First-principles data

Q: What does r2SCAN+rVV10 shifted to the HSE06 gap give for triclinic C15H11BrN2O (No. 2)?
A: The n_∞ is 1.86, the electronic part of the relative permittivity (ε_el) is 3.47, the 589 nm refractive index is 1.94, the static electronic birefringence is 0.500, the refractive-index anisotropy at 589 nm is 0.602 and the constringence is 14.

Task: estimate the r²SCAN result for monoclinic Pd5Cu (No. 12).
Answer: Fermi-level DOS projected onto Pd 4d orbitals (per eV per Pd atom) 1.22 and Fermi-level DOS projected onto Cu 3d orbitals (per eV per Cu atom) 0.37

Q: What does r²SCAN give for tetragonal TaNi7As2 (No. 139)?
A: The d(log moment)/d(log volume) is 2.27 and the hydrostatic bulk modulus is 184 GPa.

Q: What does r2SCAN+rVV10 give for monoclinic SrPbBr4 (No. 10)?
A: The calculated band gap E_g is 3.5 eV.

Q: What does r2SCAN+U give for quadruple perovskite YCu3Mn4O12?
A: The mean atomic volume is 10 Å3/atom.
In the lab, it shows a volume of 9.63 Å³/atom (diffraction).

Q: What does r2SCAN+rVV10 give for Fm-3m Cu(110) on R-3c LaAlO3(10-14), fit 2?
A: The d_min (film–substrate) is 1.90 Å and the interfacial dipole is 0.804 eV.

Q: What does r²SCAN give for tetragonal Nb6CrRu (No. 139)?
A: The Fermi-level DOS projected onto Nb 4d orbitals (per eV per Nb atom) is 0.51, the Fermi-level DOS projected onto Cr 3d orbitals (per eV per Cr atom) is 0.79 and the Fermi-level DOS projected onto Ru 4d orbitals (per eV per Ru atom) is 0.29.

Task: estimate the r²SCAN result for trigonal Sc2Ni3PtGa2 (No. 156).
Answer: absorption cross section per unit volume of a small sphere in water from 400 to 700 nm 19 μm²/μm³ and absorption cross section per unit volume of a small sphere in water from 700 to 1350 nm 5.7 μm²/μm³

Q: What does r²SCAN give for orthorhombic Ca2ZnWN4 (No. 31)?
A: The hole effective mass along b is 3.2 m_0, the effective mass of holes in the c direction is 7.3 m_0 and the hole effective mass along [100] is 7.7 m_0.

Task: estimate the r2SCAN + SOC result for hexagonal Ni6PtGa (No. 187).
Answer: orbital moment of Pt for c-axis magnetisation 0.091 μ_B and m_L(Pt) with spins along the a direction 0.106 μ_B

Q: What does r²SCAN give for orthorhombic NiPd3Sn2 (No. 72)?
A: The Fermi-level DOS projected onto Ni 3d orbitals (per eV per Ni atom) is 0.20, the Fermi-level DOS projected onto Pd 4d orbitals (per eV per Pd atom) is 0.12, the Fermi-level DOS projected onto Sn 5s orbitals (per eV per Sn atom) is 0.065 and the Fermi-level DOS projected onto Sn 5p orbitals (per eV per Sn atom) is 0.22.

Task: estimate the r2SCAN with HSE06 band edges result for a substitutional N impurity at the O site (N_O) in 1:2 ordered perovskite Ba3MgTa2O9 (Wyck. 3e, frac. coords 0.5 0 0, defect's lowest-energy growth limit).
Answer: defect formation energy at mid-gap 1.31 eV

Q: What does r2SCAN+U+rVV10 give for CsBiCo2Br8 (R-3)?
A: The highest spin moment in any atom-centred sphere is 2.57 μ_B.

Task: estimate the r2SCAN+rVV10 with HSE06 band edges result for a substitutional Ge impurity at the S site (Ge_S) in 2H-WS2.
Answer: number of unpaired electrons in the 0 charge state 2, number of unpaired electrons in the -1 charge state 1 and number of unpaired electrons in the -2 charge state 0.00

Task: estimate the r2SCAN+U+rVV10 result for triclinic VO(SeO3)·H2O (No. 2).
Answer: pressure derivative of the band gap -22.3 meV/GPa, calculated band-gap deformation potential dE_g/d ln V 0.95 eV, calculated hydrostatic deformation potential of the lowest direct gap (dE/d ln V) 0.43 eV, d(log moment)/d(log volume) 0.11 and hydrostatic bulk modulus 42.6 GPa

Task: estimate the r²SCAN result for trigonal ordered Cd0.5Hg0.5S0.5Se0.5 (No. 156).
Answer: calculated E_g (direct) 0.233 eV

Task: estimate the r2SCAN+rVV10 result for monoclinic Ba2P7I (No. 11).
Answer: one-dimensional rms displacement of Ba atoms at 298 K 0.117 Å, one-dimensional rms displacement of P atoms at 298 K 0.116 Å and one-dimensional rms displacement of I atoms at 298 K 0.119 Å

Task: estimate the DFT-LDA result for cubic Ti3InN (No. 221) (biaxially strained by -2% in the (001) plane).
Answer: average in-plane stress (tensile positive) -3.901 GPa

Task: estimate the HSE result for Al on Zn's site next to a vacancy of Ga in InGaZnO4 (P2/m) (an ordered alloy) (remark: Al_Zn–v_Ga(-2) can rearrange into a lower defect; Al_Zn–v_Ga can rearrange into a lower defect).
Answer: μ_spin(q = -2) 0 μ_B

Q: What does r2SCAN+U shifted to the HSE06 gap give for rhombohedral Ba2NiTcO6 (No. 166)?
A: The calculated E_onset − E_g is 0.08 eV, the direct absorption onset at α = 10 μm⁻¹ is 1.38 eV, the 589 nm absorption coefficient due to k-conserving transitions is 0.00 per μm and the ideal solar cell efficiency η (thickness L = 0.5 μm, direct absorption) is 18.5 %.

Q: What does DFT-LDA give for YSi2 (Fm-3m)?
A: The mean atomic volume is 22 Å3/atom.
Experiment gives YSi2 (P6/mmm) a volume of 17.53 Å³/atom (diffraction).

Q: What does r2SCAN+rVV10 give for a cubic AgCl(100)/cubic perovskite SrMnO3(100) stack?
A: The separation work is 1.33 J m-2, the d_min (film–substrate) is 2.46 Å and the interfacial dipole is -0.714 eV.

Task: estimate the r²SCAN result for Ca3AlSi3 (C2/m).
Answer: occupation n_3p per Al atom 2.3, occupied Al 3p band center relative to the Fermi level -4.22 eV, occupation n_3p per Si atom 3.6 and occupied Si 3p band center relative to the Fermi level -2.72 eV

Q: What does r2SCAN+rVV10 give for trigonal Ba3Mg2Cu2Sb4 (No. 164)?
A: The mean atomic volume is 30 Å3/atom.

Task: estimate the r2SCAN+D4 result for Ba5Ta4O15 (P-3m1).
Answer: calculated band gap E_g 3.6 eV
In the lab, Ba5Ta4O15 (P-3m1) shows a band gap of 3.98 eV (powder, UV-vis diffuse reflectance).

Q: What does PBE0-1/3 give for a neutral O vacancy (site 2 of 5) in HfZrO4 (I41md) (48-atom cell)?
A: The calculated width of the largest electronic gap close to E_F is 3.559 eV and the calculated E_gap (HOMO-LUMO) is 3.345 eV.

Q: What does r2SCAN+rVV10 give for orthorhombic ordered LaTe0.2S0.8 (No. 71)?
A: The unscreened plasma energy of the conduction electrons is 4.86 eV, the lowest bare plasma energy over all polarisations is 4.53 eV, the lowest plasmon energy ħω_pl is 11.46 eV, the quasi-static Q_LSPR (−ε_1/ε_2) at 633 nm is 1.0, the absorptance averaged over the solar spectrum in the opaque limit is 41 % and the visible light transmission (VLT) through a 10 nm film is 75 %.

Q: What does r²SCAN give for a film of largely disordered HfOs on a-Al2O3 (remark: a learned potential made the glass; this method failed its lab check)?
A: The effective work function of the metal on the dielectric is 3.928 eV.

Q: What does r²SCAN give for cubic Sc3RuN (No. 221)?
A: The bulk modulus B is 136 GPa.

Q: What does HSE06 + SOC give for electrons in the conduction band of monoclinic Ba2SnTe3 (No. 15)?
A: The highest power factor normalised by the relaxation time at 300 K is 18 ×10¹⁰ W/(m K² s), the highest power factor normalised by the relaxation time at 600 K is 52 ×10¹⁰ W/(m K² s) and the highest power factor normalised by the relaxation time at 900 K is 82 ×10¹⁰ W/(m K² s).

Task: estimate the r²SCAN result for trigonal BaSnTeO6 (No. 163).
Answer: Ba-projected ⟨ω_ph⟩ 92 cm⁻¹, Sn-projected ⟨ω_ph⟩ 210 cm⁻¹, Te-projected ⟨ω_ph⟩ 255 cm⁻¹ and O-projected ⟨ω_ph⟩ 453 cm⁻¹

Q: What does r²SCAN give for orthorhombic YbY2RhPd2Pb3 (No. 38)?
A: The unsigned on-site spin magnetic moment (Yb, w/ SOC) is 0.18 μ_B.